First-principles data

| formula | symmetry | case | lab value | method | remark | result |
|---|---|---|---|---|---|---|
| Ba4GeP4 | P42/nmc | - | - | r2SCAN+rVV10 shifted to the HSE06 gap | - | n(0) 2.87; electronic dielectric constant 8.25; RI at 589 nm 3.26; long-wavelength birefringence 0.039; birefringence Δn at 589 nm 0.150; direct absorption edge (α = 1 μm⁻¹) 1.43 eV |
| La3As2S | Immm | - | - | DFT (r2SCAN) | - | magnetization M 0.00 Bohr magnetons per atom |
| PtY4S2 | Cmcm | - | - | DFT (r2SCAN) | - | total spin magnetic moment with spin-orbit coupling 0.46 μB per formula unit |
| Na2In3Br5 | C2/m | - | - | DFT (r2SCAN) | - | lowest zone-center optical phonon frequency (negative if imaginary) 32.63 cm⁻¹; average electronic part of the relative permittivity 4.534; long-wavelength index of refraction (isotropic average) 2.129 |
| CeNiAsO | P4/nmm | - | band gap = 0 eV (a metal, no gap) | DFT (r2SCAN) | - | computed energy gap 0.00 eV |
| Ni4Fe | I4/m | - | - | MACE-MPA-0 (machine-learned potential) | - | G_VRH 93.96 GPa; polycrystalline Young's modulus (Hill) 244.0 GPa; Voigt-Reuss-Hill Poisson ratio ν_VRH 0.298; longitudinal wave velocity of the polycrystalline aggregate 6.141 km/s; transverse wave speed cT in a polycrystalline solid 3.291 km/s; ΘD (elastic) 490.1 K |
| BiYSe3 | P21/m | Se vacancy defect, on the 2e position, fractional coordinates 0.75, 0.25, -0.02 | - | r2SCAN+rVV10 with HSE06 band edges | further charges may be stable | E(2+/0) - E_VBM 0.68 eV; E_CBM - E(2+/0) 1.24 eV; E(0/2-) - E_VBM 1.32 eV; E_CBM - E(0/2-) 0.60 eV |
| Heusler SnTiRu2 | - | 300 K | - | DFT (r2SCAN) | - | 3rd-order/2nd-order force ratio in percent for thermal displacements with classical statistics 12; 100 × τ_4ph⁻¹/τ_total⁻¹ for heat-carrying modes 5; percentage contribution of tunneling to thermal conductivity 1 |
| Mn2FeAl3 | P4/mmm | +4.5% shear strain between [001] and [110] | - | optB86b-vdW | - | density of states N(E) averaged over approximately EF ± 0.2 eV 0.727 states/eV per atom; degree of spin polarisation around EF -44.20 %; largest local magnetic moment (spin contribution) 2.002 Bohr magnetons |
| Fe2Mo3O8 | Cmc21 | - | - | r2SCAN+U | - | magnetization M 0.00 Bohr magnetons per atom |
| Ni2ZnO4 | I41/a | 300 K | - | r2SCAN+U | - | 50% quantile of the κL-weighted phonon frequency distribution 78 cm⁻¹; 90% quantile of the κL-weighted phonon frequency distribution 209 cm⁻¹ |
| V5P4 | I4/m | - | - | DFT (r2SCAN) | metallic, and in good metals electrons carry most of the heat | Pugh ratio (K/G) 1.51; longitudinal speed of sound 6.92 km/s; vt 4.11 km/s; mean sound velocity vm 4.55 km/s; Debye temperature 560 K; minimum lattice thermal conductivity 1.4 W/(m K) |
| Al8Fe4Dy | I4/mmm | - | - | DFT (r2SCAN) | metallic, and in good metals electrons carry most of the heat | Pugh ratio (K/G) 1.34; longitudinal speed of sound 6.73 km/s; vt 4.12 km/s; mean sound velocity vm 4.55 km/s; Debye temperature 554 K; minimum lattice thermal conductivity 1.4 W/(m K) |
| C6H6In2F2O4 | P-1 | - | - | DD-RSH-CAM | - | computed minimum direct band gap 5.942 eV |
| AlSc3Li4Se8 | R-3m | - | - | hybrid DFT (HSE06) | - | computed band-gap energy (incl. SOC) 1.46 eV |
| Sc2SiSe | R-3m | - | - | DFT (PBEsol) | - | density of states N(E) averaged over approximately EF ± 0.2 eV 0.284 states/eV per atom; average band velocity magnitude at EF 4.779 10⁵ m/s; Drude ħω_p (rms average over x, y and z) 3.020 eV; Drude plasma frequency for light polarized in the basal plane 3.249 eV; free-carrier plasma energy in the c direction 2.501 eV; direction-averaged ρλ 29.06 10⁻¹⁶ Ω m² |
| iron monophosphide | I41md | - | - | PBEsol+DMFT | - | maximum dynamically screened moment of a d shell in the paramagnetic state 0.644 Bohr magnetons; largest equal-time local magnetic moment of any d shell 1.746 Bohr magnetons; ratio of the quasiparticle effective mass to the band mass 1.877 |
| ordered TiCuIn0.5Ga0.5 | P-6m2 | - | - | hybrid DFT (HSE06) | doubtful: it includes the strain energy of another functional's geometry | E_f -0.21 eV atom⁻¹ |
| Y2N | P-3m1 | - | - | hybrid DFT (HSE06) | - | density of states N(E) averaged over approximately EF ± 0.2 eV 0.817 states/eV per atom; average band velocity magnitude at EF 3.065 10⁵ m/s |
| Na2PdCl6 | R-3 | sheet, 2 layers | - | HSE06+D3 | - | cleaving energy 0.19 J m⁻² |
| HfCuSn | P63mc | - | - | DFT (r2SCAN) | - | mean Hf on-site force constant 136 N/m; mean Cu on-site force constant 85 N/m; mean Sn on-site force constant 162 N/m |
| RhNiYSi2 | I-4m2 | - | - | DFT (r2SCAN) | - | main component Vzz of the EFG tensor at Y -0.84 ×10²¹ V/m²; electric field gradient asymmetry η at the yttrium nucleus 0.01; main component Vzz of the EFG tensor at Ni -1.11 ×10²¹ V/m²; electric field gradient asymmetry η at the nickel nucleus 0.01; Ni NQCC (absolute value) 4.36 MHz; highest zero-field quadrupole resonance frequency of the Ni nuclei 2.18 MHz |
| TiMnS3 | R-3 | - | - | DFT (r2SCAN) | - | largest spin-wave velocity 8.9 km/s |
| potassium bismuth sulfide | P-3m1 | - | KBiS2 (R-3m): band gap = 1.55 eV (powder, diffuse reflectance) | revPBE0 | - | computed energy gap 2.62 eV |
| Mo2NbZr | P4/mmm | - | - | DFT (r2SCAN) | - | main component Vzz of the EFG tensor at Zr -1.72 ×10²¹ V/m²; electric field gradient asymmetry η at the zirconium nucleus 0.00; Zr NQCC (absolute value) 7.33 MHz; highest zero-field quadrupole resonance frequency of the Zr nuclei 2.20 MHz; main component Vzz of the EFG tensor at Nb 0.81 ×10²¹ V/m²; electric field gradient asymmetry η at the niobium nucleus 0.00 |
| Ga2TeS4 | I4/m | - | - | r2SCAN+rVV10 | - | ab-plane effective electron mass 0.37 m_e; electron effective mass along c 0.59 m_e |
| Cu2RhBa | R3m | - | - | DFT (r2SCAN) | - | intrinsic resistivity at 300 K 12.4 uOhm cm |
| BeZnSe2 | I-42d | Zn vacancy defect | - | hybrid DFT (HSE06) | - | E(-/2-) - E_VBM 0.98 eV; E_CBM - E(-/2-) 2.63 eV |
| tetragonal palladium oxide | P42/mmc | - | formation enthalpy = -119 kJ/mol (tetragonal), cohesive energy = 741 kJ/mol (heats of formation) | the RPA on formation and cohesion (on r2SCAN's orbitals) | - | RPA energy of formation ΔEf -0.56 eV atom⁻¹; cohesive energy in the random-phase approximation 3.58 eV atom⁻¹ |
| Cd3Rb4Br10 | I4/mmm | - | - | r2SCAN+rVV10 | - | rubidium 4p occupation number per atom 6.0; VBM-referenced center of mass of the occupied Rb 4p partial DOS -9.41 eV; cadmium 4d occupation number per atom 10; VBM-referenced center of mass of the occupied Cd 4d partial DOS -7.28 eV; bromine 4p occupation number per atom 5.7; VBM-referenced center of mass of the occupied Br 4p partial DOS -1.24 eV |
| USe2O7 | P-1 | - | - | hybrid DFT (HSE06) | - | computed energy gap 4.24 eV |
| Ni3PdZr3P4 | Pm | - | - | hybrid DFT (HSE06) | - | density of states N(E) averaged over approximately EF ± 0.4 eV 0.177 states/eV per atom |